Li10Sc3TeI17 [I-4c2] / DFT (r2SCAN) / magnetization M: 0.00 μB per atom
Pd2NiZn [Pmm2] / SevenNet-0 (machine-learned potential) / enthalpy of formation: -0.23 eV atom⁻¹
HoAuCd [P-62m] / DFT-PBEsol / mean linear thermal expansion coefficient at 300 K (full QHA, PBEsol): 13.5 10⁻⁶/K / PBEsol percentage of the other modes' thermal expansion cancelled at 300 K by phonons that stiffen on expansion: 4 % / PBEsol thermal expansion mismatch with 21 × 10⁻⁶/K (average linear coefficient at 300 K): 8.6 10⁻⁶/K
Na2Sn2Te3 [I213] / r2SCAN+rVV10 / magnetization M: 0.00 μB per atom
Tl4GdTe3 [I4/mcm] / r2SCAN+rVV10 / ρ: 9.04 g cm⁻³ / decomposition energy (negative if stable): 117 meV/atom / energy of cohesion: 3.28 eV atom⁻¹ / total density of states (TDOS) at E_F: 0.51 per eV per atom
Ir3Ag [P4/mmm] / PET-OMAD-S (machine-learned potential) / elastic constant C44: 112.5 GPa / polycrystalline Poisson's ratio ν (Hill average): 0.284 / polycrystalline longitudinal elastic wave velocity v_l: 4.713 km s⁻¹ / shear sound speed (polycrystalline): 2.589 km s⁻¹ / Debye temperature from elastic wave velocities: 350.8 K
SrSi2 [Pmmn] / DFT (r2SCAN) / ρ: 3.45 g cm⁻³ / decomposition energy (negative if stable): 59 meV/atom / energy of cohesion: 4.07 eV atom⁻¹ / total density of states (TDOS) at E_F: 0.45 per eV per atom [observed: SrSi2 (cubic, P4332): density 3.35 g/cm³]
WSiC2 [P-4m2] / PET-OMAD-S (machine-learned potential) (remark: doubtful: the cell is unstable against strain in DFT) / elastic constant C44: 17.75 GPa / polycrystalline Poisson's ratio ν (Hill average): 0.415 / polycrystalline longitudinal elastic wave velocity v_l: 5.837 km s⁻¹ / shear sound speed (polycrystalline): 2.224 km s⁻¹ / Debye temperature from elastic wave velocities: 332.2 K
CaCu3Ti4O12 [Im-3] / DFT (r2SCAN) / ρ: 5.06 g cm⁻³ / decomposition energy (negative if stable): 4 meV/atom / energy of cohesion: 5.91 eV atom⁻¹
Tb2CrN2S2 [I4/mmm] / DFT (r2SCAN) (remark: 4f moments left out) / magnetization M: 0.00 μB per atom
CoMnI4 [P2221] / r2SCAN+U / highest magnetic moment on any atom: 4.52 μB / saturation magnetic polarisation J_s: 0.00 T / magnetic energy difference ΔE = E_other − E_FM (lowest-energy other order): -34 meV per magnetic atom
LiZn2Ge [Fm-3m] / DFT (r2SCAN) / flat-surface solar absorptance: 25 % / −ε′/ε″ (250 nm): 2.29 / reflectivity R(λ = 250 nm): 78 % / visible light transmittance of a film 10 nm thick: 9 %
LiTlCaO3 [C2/m] / DFT (r2SCAN) / ρ: 6.53 g cm⁻³ / decomposition energy (negative if stable): 20 meV/atom / energy of cohesion: 4.28 eV atom⁻¹
SrLaCuPtO6 [R3] / DFT (r2SCAN) / ρ: 7.93 g cm⁻³ / energy of cohesion: 5.19 eV atom⁻¹
GeSi3 [P3m1], -1.5% uniaxial strain along [0001], other dimensions held / DFT (r2SCAN) / hole effective mass (harmonic mean over directions): 0.217 m_e / E(ε) − E(0): 3.288 meV/atom / uniaxial tensile stress (negative in compression): -3.374 GPa
ZrCd [P4mm] / DFT (r2SCAN) (remark: the magnetic order is undecided) / magnetization M: 0.00 μB per atom
Sb2Se2Te, atomically thin sheet, two layers, parallel, Se over Se / DFT (LDA) / adhesion energy between the two layers: 0.115 J m⁻²
Cr5O8 [P-1] / r2SCAN+U / ρ: 5.06 g cm⁻³ / decomposition energy (negative if stable): 28 meV/atom / total density of states (TDOS) at E_F: 0.06 per eV per atom
Sr2CuMnO6 [Fm-3m] / DFT (r2SCAN) / volume per atom: 11.4 Å3/atom
ZnMn3O4 [P21] / DFT (r2SCAN) / rigidity modulus: 26 GPa / modulus of elasticity in tension: 73 GPa
KBa2Ag6 [P6/mmm] / DFT (r2SCAN) / rigidity modulus: 14 GPa / modulus of elasticity in tension: 36 GPa
Cu3Sn [P63/mmc] / DFT (r2SCAN) / volume per atom: 14.0 Å3/atom [observed: Cu3Sn (Cmcm): volume 14.27 Å³/atom (293 K, diffraction)]
Sr2CoH5 [I4mm] / DFT-PBE / ρ: 3.82 g cm⁻³ / decomposition energy (negative if stable): 21 meV/atom / energy of cohesion: 2.91 eV atom⁻¹
zinc-blende ZnS, +0.75% uniaxial strain along [111] / GW (G0W0 from PBE) / calculated direct gap E_g,dir: 3.346 eV [observed: unstrained ZnS (β, F-43m): band gap 3.6 eV (0 K)]
BaFeO3 [C2/c] / r2SCAN+U / highest magnetic moment on any atom: 3.22 μB / saturation magnetic polarisation J_s: 0.00 T / magnetic energy difference ΔE = E_other − E_FM (lowest-energy other order): -96 meV per magnetic atom [observed: BaFeO3 (cubic perovskite, Pm-3m): saturation moment per atom 0.7 μB (powder, in a saturating field, magnetisation)]
KNaSn2O3 [Cm] / DFT-PBEsol / magnetization M: 0.00 μB per atom
ThBiAs [P4/nmm] / r2SCAN+rVV10 / ρ: 10.26 g cm⁻³ / decomposition energy (negative if stable): 36 meV/atom / energy of cohesion: 5.04 eV atom⁻¹ / total density of states (TDOS) at E_F: 0.24 per eV per atom
MgNiF6 [R-3] / DFT (r2SCAN) / ρ: 3.73 g cm⁻³ / decomposition energy (negative if stable): -83 meV/atom / energy of cohesion: 3.96 eV atom⁻¹
W4CoB [I422] / DFT (r2SCAN) / magnetization M: 0.19 μB per atom
Ba2CuAuAs2 [P-3m1] / hybrid DFT (HSE06) / ρ: 7.12 g cm⁻³
Tl4As2O7 [P-3m1] / DFT (r2SCAN) / enthalpy of formation: -1.20 eV atom⁻¹
half-Heusler HfNiSn / DFT-PBEsol / min. optical phonon freq. at Γ (imag. as negative): 173.1 1/cm / average lattice thermal conductivity at 300 K: 18.73 W/(m K) / directionally averaged lattice thermal conductivity at 300 K without isotope scattering: 19.47 W/(m K) [observed: thermal conductivity 7 W/(m K) (half-Heusler, MgAgAs type, 298 K)]